As measured, ZnTe (F-43m) has a volume of 28.22 Å³/atom (diffraction). OFR2 predicts that zinc telluride has a volume of 27.8 Å³/atom.

GGA-PBEsol gives Bi₃TlCs₄ (space group Pmm2) a volume of 49.5 Å³/atom.